r2SCAN run on Fe2Ni3Ir5 (space group C2/m) finished: principal EFG component V_zz at the Fe site = 0.92 ×10²¹ V/m², η_Q(Fe) = 0.01
r2SCAN run on Sr2MgIn3Al4 (space group P-4m2) finished: principal EFG component V_zz at the Sr site = 2.04 ×10²¹ V/m², η_Q(Sr) = 0.85, abs(C_Q) for Sr = 15.0 MHz, Sr NQR frequency ν_NQR (highest line) = 2.35 MHz, principal EFG component V_zz at the Mg site = -1.34 ×10²¹ V/m², η_Q(Mg) = 0.00
PBEsol run on lithium metal (space group I4/mmm) finished: density of electronic states g(E) within roughly 0.4 eV on either side of the Fermi level = 0.476 states/eV per atom, G_Hill = 4.66 GPa, Young's modulus (Voigt–Reuss–Hill average) = 12.54 GPa, single-crystal elastic constant C11 = 28.52 GPa, single-crystal elastic constant C12 = 1.53 GPa, single-crystal elastic constant C13 = 11.17 GPa [experimental value: Li (bcc, Im-3m): shear modulus = 4.24 GPa (298 K), Young's modulus = 11.5 GPa]
r2SCAN+U run on SrCo3(CO3)4 (space group R3) finished: ratio of bulk modulus to shear modulus = 3.40, longitudinal wave speed c_L = 6.33 km s⁻¹, transverse wave speed c_T = 2.91 km s⁻¹, average sound velocity = 3.28 km s⁻¹, θ_D = 444 K, minimum lattice contribution to the thermal conductivity = 1.4 W m⁻¹ K⁻¹
r2SCAN with HSE06 band edges run on La2SiO4Se (space group Pbcm), point defect Se_O, 8e site (0.45, 0.23, 0.62) (remark: further charges may be stable) finished: ZPL of the conduction-band-to-defect transition (initial charge state +1) = 3.08 eV, lattice reorganization energy λ (e⁻ capture, initial q = +1) = 0.97 eV, mean phonon energy ħω for electron capture at q = +1 = 28 meV, lower-bound Huang-Rhys factor for capture of an electron by the defect with charge +1 = 34.6, classical electron capture barrier for charge state +1 = 1.16 eV, peak emission energy E_em for electron capture at charge +1 (if radiative) = 2.12 eV
r2SCAN run on Rb3K4O4 (space group Amm2) finished: saturation magnetic polarisation J_s = 0.046 T, electron spin polarisation at ε_F = -100 %
r2SCAN run on dhcp La (space group P63/mmc) finished: mean atomic volume = 37 Å³ per atom [experimental value: volume = 37.42 Å³/atom (diffraction)]
r2SCAN+rVV10 run on monolayer TeO2 stacked on monolayer WSe2 finished: adhesion energy = 16.28 meV/Å², interlayer separation = 3.148 angstrom, interface dipole Δ = -0.049 eV
r2SCAN+rVV10 run on La32CTe23 (space group I-4), spin-unpolarized finished: crystallographic density D_x = 7.03 g/cm^3, atomization energy per atom = 5.06 eV/atom, density of states at the Fermi energy = 0.414 per eV per atom
r2SCAN run on Co5Si3 (space group P6_3/mcm) finished: bulk elastic modulus = 198 GPa
r2SCAN+SOC run on BaMgHg2Al2 (space group P-3m1), fixed BaMgAu2Al2 cell finished: density of electronic states g(E) within roughly 0.2 eV on either side of the Fermi level = 0.391 states/eV per atom
r2SCAN with HSE06 band edges run on BaAs2O6 (space group C2/c), point defect Si_As, 4e site (0, 0.53, 0.25) (remark: further charges may be stable) finished: (0/−1) thermodynamic transition level above the valence band edge = 1.47 eV, (0/−1) thermodynamic transition level below the conduction band edge = 3.53 eV
r2SCAN run on KAg3Au2 (space group P6/mmm) finished: shear modulus μ = 27 GPa, Young's modulus (Y) = 72 GPa
HSE06 run on MgCdTe2 (space group P-4m2) finished: calculated band-gap energy = 2.4 eV
MACE-MPA-0 (machine-learned potential) run on K2NaBi (space group P63/mmc), -3% biaxial strain in the (0001) plane, other dimensions held finished: lowest zone-center optical phonon frequency (negative if imaginary) = 31.96 cm⁻¹
r2SCAN run on ZnMoN2 (space group P6_3mc) finished: pressure coefficient of the band gap dE_g/dP = 7.0 meV/GPa, calculated hydrostatic deformation potential of the gap (dE_g/dlnV) = -1.77 eV, calculated direct-gap volume deformation potential a_V = -3.34 eV, bulk modulus = 253 GPa
r2SCAN run on YNbB3 (space group P2_1/m) finished: mean Y Bader volume = 15.0 Å^3, mean Nb Bader volume = 14.4 Å^3, mean B Bader volume = 10.5 Å^3
r2SCAN run on Cu4As (space group I4/m) finished: average net Bader charge per Cu atom = 0.10 e, average net Bader charge per As atom = -0.41 e
r2SCAN run on Ba3MoO6 (space group R-3) finished: energy above the convex hull = 60 meV/atom, atomization energy per atom = 5.63 eV/atom, crystallographic density D_x = 5.45 g/cm^3
r2SCAN run on TcTeS (space group F-43m) finished: average net Bader charge per Tc atom = 0.70 e, average net Bader charge per Te atom = -0.15 e, average net Bader charge per S atom = -0.55 e
r2SCAN run on Nb6O13 (space group C2/m) finished: C44 = 44.3 GPa, C55 = 50.7 GPa, C66 = 42.5 GPa, C15 = -3.0 GPa, C25 = 4.6 GPa, C35 = -5.9 GPa
r2SCAN run on PrRh2Ge2 (space group I4/mmm), (001) surface, ending in half a plane of Pr over Ge finished: surface relaxation Δz of the outer Pr atoms (relative to the slab center, outward positive) = -0.46 angstrom
r2SCAN run on VMn2NiP2 (space group Pmc21) finished: maximum local moment m_max = 3.53 μB, saturation magnetic polarisation J_s = 0.00 T, abs(P(E_F)) = 0.00 %, energy gain of the FM state over the most stable alternative spin configuration = -32 meV per magnetic atom
HSE06 run on KMgMoCl6 (space group P-31c) finished: calculated band-gap energy = 3.8 eV